Calculations on CrZr2NbN4 [I-4m2] with PET-OMat-S (machine-learned potential) yield an E_f of -1.21 eV per atom. Calculations on CdPo(110) [F-43m] with r²SCAN+rVV10 yield a surface ionization potential of 5.05 eV. Calculations on SrAgPt2Sn [I-4m2] with PET-MAD-S 1.6 (machine-learned potential) (remark: without LO-TO splitting) yield a top zone-centre optical mode of 158 cm⁻¹. Calculations on a N interstitial (N_i) in LiSi2N3 [Cmc2_1] (optimal growth conditions for forming the defect) with r²SCAN with HSE06 band edges yield a defect formation energy ΔHD,q (q = -3, EF = EV) of 17.23 eV. With LDA, we obtain for PbAg2S2 [P-3m1] (in the unit cell of BaAg2S2) a lowest ω_opt(Γ) (< 0 if imaginary) of -44.06 cm⁻¹. With mBJ, we obtain for Na5H4F [R-3m] ((0001)-plane biaxial strain: +1%) (remark: doubtful) a directionally averaged hole effective mass (harmonic mean) of 4.945 m_e. With r²SCAN with HSE06 band edges, we obtain for a N-on-Al antisite defect (N_Al) in ordered Ga0.5Al0.5N [I-42d] a full width at half maximum of the emission band at 300 K for hole capture at charge 0 of 0.67 eV. With r²SCAN, we obtain for C15 HfCr2 a K0 of 63 GPa. With r²SCAN shifted to the HSE06 gap, we obtain for MgIrNbO6 [P42nm] a calculated absorption onset relative to the band gap of 0.00 eV, a threshold energy for direct absorption of 10 per micrometer of 1.60 eV, a direct optical absorption coefficient α at λ = 589 nm of 20 per μm and a theoretical maximum power conversion efficiency of a 0.5 μm thick solar cell from direct absorption of 30.8 %. With r²SCAN, we obtain for Ti3ZnN [Cmcm] a K0 of 160 GPa. Calculations on p-type carriers in AgTaS3 [Cmcm] with HSE06 + spin-orbit coupling yield a thermoelectric power at 300 K and a carrier density of 1e+18 cm⁻³ of 420 μV K⁻¹, a thermoelectric power at 300 K and a carrier density of 1e+19 cm⁻³ of 227 μV K⁻¹ and a thermoelectric power at 300 K and a carrier density of 1e+20 cm⁻³ of 75 μV K⁻¹. With a hybrid's calculation of manganese's light (HSE06 ΔSCF on r²SCAN+U's structure, scaled to measurement), we obtain for MgSbS2Cl [C2/m] a luminescence energy of divalent manganese of 1.915 eV. With HSE, we obtain for a Cl interstitial defect (Cl_i) in amorphous GeO2 (remark: this method missed its lab check; a learned potential made the glass; only 2 of 6 sites gave a value) a std. dev. over sites, vertical level vs. VBM, +1 → 0 of 0.00 eV and a std. dev. over sites, vertical level vs. VBM, 0 → +1 of 0.03 eV. With AM05, we obtain for Co2WGe3 [P-4m2] (in the unit cell of Co2WSi3) a N(E) within ~0.2 eV of EF of 0.126 states/eV per atom. Calculations on a bilayer with BiOBr on top of In2Se3-tet with r²SCAN+rVV10 with HSE06 band edges (remark: this method failed a lab check: barrier for holes) yield a barrier height for holes going from In2Se3-tet to BiOBr of 2.47 eV. Calculations on CoRhNiAg [Cmm2] with PBEsol+DMFT yield a largest long-lived d-shell local moment in the paramagnetic state of 1.572 Bohr magnetons, a largest instantaneous d-shell moment m_inst of 1.860 Bohr magnetons and a QP mass enhancement of 4.702. Calculations on CsNbO3 [R3m] with GGA-PBEsol yield an effective mass of electrons of 1.64 m_e. With r²SCAN+rVV10 with HSE06 band edges, we obtain for an Er (0001) [P6_3/mmc] contact to SrMg2N2 (0001) [P-3m1] (remark: this method failed a lab check: a barrier's change between two metals on one substrate; 4f levels left out) an electron barrier height of 0.20 eV and a hole barrier height of 2.74 eV. With r²SCAN+rVV10, we obtain for RbBeP [Pnma] a m*h,b of 0.18 m_e and an a-axis hole effective mass of 31 m_e. With MACE-MPA-0+D3(BJ) (machine-learned potential), we obtain for ordered AlSe0.5S0.5 [P3m1] (remark: without LO-TO splitting) a top zone-centre optical mode of 425 cm⁻¹. Calculations on WCrCoIr [Pmmm] with r²SCAN yield a magnetization of 0.21 T and a spin polarization P at the Fermi energy of -9 %. Calculations on InB3N4 [P-43m] (at 6 GPa) with r²SCAN (remark: without LO-TO splitting) yield a top zone-centre optical mode of 1038 cm⁻¹. Calculations on MgCd7Zn24Te31S [R3m] with HSEsol yield an atomic volume of 29.0 Å³ per atom. With RPA@r²SCAN, we obtain for tetragonal Mo2B [I4/mcm] an E_f of -0.32 eV per atom. When it is measured, the formation enthalpy is -106.8 kJ/mol (tetragonal). Calculations on Ca3Ag3Al8 [Immm] with r²SCAN yield a minimum silver–aluminum bond distance d_min of 2.64 Å, a smallest aluminum–aluminum separation d_min of 2.69 Å and a minimum calcium–aluminum bond distance d_min of 3.14 Å. With GGA-PBEsol, we obtain for KFeSe2 [C2/c] ((001)-plane biaxial strain: -1.5%) a net spin moment of 0.00 μ_B/atom. With r²SCAN+rVV10, we obtain for Tl3SCl [C2/m] an electron effective mass along [010] of 0.35 m_e, a me* at 16° from c of 0.36 m_e and a CB effective mass me* at 16° from the a* direction of 0.64 m_e. With HSE, we obtain for RbLaS2(11-20) [R-3m] (8.5 Å slab) a calculated minimum direct band gap of 3.483 eV. Calculations on Sc3TaNb2C6(010) [C2/m] (4.8 Å slab) with vdW-DF2 yield a work function Φ of 4.28 eV. Calculations on holes in Zn2VN3 [Cmc21] with r²SCAN + spin-orbit coupling yield a thermoelectric power at 900 K and a carrier density of 1e+18 cm⁻³ of 740 μV K⁻¹, a thermoelectric power at 900 K and a carrier density of 1e+19 cm⁻³ of 543 μV K⁻¹, a thermoelectric power at 900 K and a carrier density of 1e+20 cm⁻³ of 347 μV K⁻¹ and a thermoelectric power at 900 K and a carrier density of 1e+21 cm⁻³ of 164 μV K⁻¹. With WC, we obtain for Sc4Au2TlCd [P4/mmm] (1 + 1 superlattice) a N(E) within ~0.4 eV of EF of 0.936 states/eV per atom. Calculations on type-II clathrate NaSi17 with r²SCAN yield an optical absorption per unit volume of a small spherical particle in water between 400 and 700 nm of 2.6 μm²/μm³ and an optical absorption per unit volume of a small spherical particle in water between 700 and 1350 nm of 3.1 μm²/μm³.